DFT results

crystal & space group & case & expt. & method & result \\
\hline
MnFeVO6 & P21 & - & - & r²SCAN+U & calculated E$_{g}$ 0.90 eV \\
hexagonal ordered Si$_{0.5}$Ge$_{0.5}$ & P-6m2 & ε$_{biax}$ = +2.4% in the (0001) plane & - & MS2 & average volume per atom 22.3 Å³ per atom \\
cubic Ti$_{3}$Sb & - & - & - & DFT (PBEsol) & compression modulus 130 GPa \\
MnSe & P63/mmc & - & - & r²SCAN+rVV10, averaged at 300 K & avg. m$_{h}$* 0.51 mₑ \\
rhombohedral ordered Mg$_{0.5}$Cd$_{0.5}$Se & R3m & - & - & DFT (PBEsol) & ρ 4.502 g cm⁻³; average nearest-neighbor distance 2.588 angstrom; lattice constant a 4.259 angstrom; c-axis lattice parameter 20.76 angstrom; average nearest-neighbor distance at the 4-coordinate Se site 2.604 angstrom \\
orthorhombic Cs$_{2}$HfSe$_{3}$ & Cmcm & - & - & r²SCAN+rVV10 & pressure dependence of the mean index of refraction d⟨n⟩/dP 40.90 10⁻³ per GPa; maximum stress-optic constant C 37.89 per TPa; highest AO figure of merit for longitudinal acoustic waves 137.8 10⁻¹⁵ s³/kg; max. Brillouin FOM (n⁷p²/ρv) 1149.5 10⁻⁹ m² s/kg \\
LuRu2Si2 & I4/mmm & on the lattice of LaRu2Si2 & - & DFT (PBEsol) & calculated E$_{g}$ 0.00 eV \\
orthorhombic ordered Rb$_{0.6}$Na$_{0.4}$H & Immm & - & - & r2SCAN meta-GGA & net spin moment 0.00 μB per atom \\
monoclinic Sc$_{2}$FeSi$_{2}$ & C2/m & double counting: fixed, kelvin: 600 & - & PBEsol+DMFT at 600 K with a fixed double counting, paramagnetic & DMFT gap in the paramagnetic phase 0.0 eV; mass enhancement m*/m from DFT+DMFT 1.2; DMFT electronic specific heat coefficient per formula unit 10.9 mJ/(mol K²); largest long-lived local moment along one axis in paramagnetic DMFT 0.4 μ_B; largest DMFT instantaneous local moment m$_{inst}$ along the spin quantisation axis 1.79 μ_B \\
orthorhombic BiCdO$_{2}$I & Cmcm & - & BiCdO2I (alloy, I4/mmm): band gap 2.52 eV (nanostructure, optical absorption edge) & G0W0 with spin-orbit coupling & calculated E$_{g}$ 2.58 eV \\
tetragonal CsBrF & I4/mmm & - & - & DD-r²SCANH with spin-orbit coupling & calculated E$_{g}$ 5.57 eV \\
rhombohedral Ca$_{3}$Th$_{5}$P$_{4}$ & R-3m & - & - & r2SCAN meta-GGA & average volume per atom 31.5 Å³ per atom \\
tetragonal ordered BaZr$_{0.5}$Ti$_{0.5}$O$_{3}$ & P4mm & starting from the P4mm structure & - & DFT (PBEsol) & static dielectric constant κ 53.6 \\
diamond cubic Si & Fd-3m & (001)-oriented surface, H-terminated 8.2 Å slab & bulk Si (Fd-3m): smallest direct gap 3.5 eV (single crystal, approximate) & WC & calculated smallest direct gap 1.376 eV \\
Sc2TcAg2 & I4/mmm & - & - & DFT (PBEsol) & ρ$_{ph}$(300 K) along the most conductive axis 11.64 uOhm cm; electrical resistivity anisotropy ratio (max/min) 3.97; ρ$_{ph}$(77 K) from Ziman's resistivity formula 3.75 uOhm cm; temperature coefficient of resistivity (TCR) due to electron-phonon scattering at 300 K 0.36 % per K; Drude relaxation time at 300 K 11.3 fs; Drude plasma frequency ω$_{p}$ from PBEsol 4.32 eV \\
hexagonal ThCoGa & P-62m & - & - & r2SCAN meta-GGA & net spin moment 0.00 μB per atom \\
trigonal ordered SbCl$_{1.5}$I$_{1.5}$ & P31m & nanosheet, 1-layer-thick film & - & PBE+D3(BJ) & cleaving energy 0.19 J m⁻² \\
tetragonal ZrBeB & I4$_{1}$md & - & - & PBEsol, quasi-harmonic to first order & direction-averaged linear CTE at 300 K from PBEsol 6.5 ppm/K; average α$_{L}$ (PBEsol, 300–1000 K) 8.1 ppm/K; GGA-PBEsol mean Grüneisen coefficient at 300 K 1.30 \\
Yb2Pb & P63/mmc & - & - & a learned potential, quasi-harmonic to first order, on a structure that the potential relaxed and DFT didn't & mean linear thermal expansivity at 300 K calculated with a machine-learned force field (MLFF) 22.9 ppm/K; average Grüneisen parameter at 300 K from a machine-learning potential 1.88; MLIP-predicted isochoric thermal pressure coefficient at 300 K 2.61 MPa/K; α$_{a}$(300 K) from a machine-learned interatomic potential 15.3 ppm/K; linear thermal expansivity parallel to b at T = 300 K (machine-learned force field) 15.3 ppm/K; linear thermal expansion coefficient α$_{c}$ at 300 K calculated with a machine learning interatomic potential 38.1 ppm/K \\
cubic ordered CuI$_{0.75}$Br$_{0.25}$ & P-43m & - & - & GFN1-xTB (tight binding) & compression modulus 53 GPa \\
MgGeP2 & I-42d & - & MgGeP2 (sphalerite, F-43m): band gap 2.0 eV, density 2.92 g/cm³ (298 K, X-ray) & r²SCANh & calculated E$_{g}$ (direct) 2.19 eV; ρ 3.01 g cm⁻³; E$_{hull}$ (compound itself excluded from the hull) 3 meV per atom \\
trigonal Rb$_{2}$SnSb$_{2}$Se$_{6}$ & P-3 & - & - & r²SCAN+rVV10 & formation energy per atom -0.72 eV atom⁻¹ \\
monoclinic V$_{2}$SIBr & P2/m & - & - & r²SCAN+rVV10 & ρ 4.93 g cm⁻³; E$_{hull}$ (compound itself excluded from the hull) 61 meV per atom; cohesion energy 4.29 eV atom⁻¹ \\
tetragonal HfGeTe & P4/nmm & - & - & r²SCAN+D4, for the best-conducting or the mean polarisation & E$_{pl}$ of the lowest plasmon mode (best-conducting or average polarization) 18.27 eV \\